Computed values

When rock-salt scandium phosphide (Fm3̄m) is calculated with CHGNet 0.3.0 (machine-learned potential), the volume is 19.0 Å³ per atom. Measurements on it find a volume of 18.74 Å³/atom (diffraction). We ran PBE on AlCuAg₂ (I4̄m2) (remark: doubtful) and found that its mean Fermi velocity is 10.13 10⁵ m/s. We ran PBEsol+DMFT at 600 K with a fixed double counting on Co₂Fe₆Ti₃Y (P3m1) (double counting: fixed, kelvin: 600) and found that its magnetic ions' share of the states at the poorer edge of the gap by DMFT, taken as 0 if there is no gap or a wide band sets it is 0.0 %. When Mn₂BiLaO₆ (Cc) is calculated with r2SCAN+U, the largest atomic moment is 3.46 μB, the magnetisation is 0.77 T, the size of the spin polarisation at Fermi level is 100 % and the lead of parallel spins over the best other order is 59 meV per magnetic atom. When LuHfAu4 (P4/mmm) is calculated with PBEsol with the coupling to phonons, the Sommerfeld coefficient γ is 3.98 mJ/(mol K²). When AlMn₂RbO₆ (Cmcm) is calculated with r2SCAN+rVV10, the density is 3.81 g/cm³, the energy above competing phases is 6 meV/atom and the cohesive energy is 5.30 eV/atom. We ran r2SCANh on BeZnGe₂N₄ (Amm2) and found that its computed least direct gap is 3.01 eV and its density is 5.60 g/cm³. When AlGa₄PAs₄ (I4̄m2) is calculated with PBE+D3, the volume is 23.1 Å³ per atom. When PdBaTe (P6̄m2) is calculated with r²SCAN, the peak power factor with electrons at 600 K for 10 fs along the best axis is 88.6 μW/(cm K²), the peak power factor with holes at 600 K for 10 fs along the best axis is 18.3 μW/(cm K²), the conductivity mass with 10²⁰ electrons per cm³ at 600 K is 0.53 mₑ, the conductivity mass with 10²⁰ holes per cm³ at 600 K is 0.28 mₑ and the two-signed Seebeck coefficient at 600 K is 0 μV/K. We ran r²SCAN on Ti₅Se₄ (I4/m) and found that its bulk modulus is 90 GPa. When AuV₃N (Pm3̄m) is calculated with r²SCAN, the net moment is 0.00 μB per atom. When AlZn₂Nb (P4/mmm) is calculated with r²SCAN, the density is 6.93 g/cm³, the energy above competing phases is -27 meV/atom, the cohesive energy is 3.57 eV/atom and the states at Fermi level is 0.21 per eV per atom.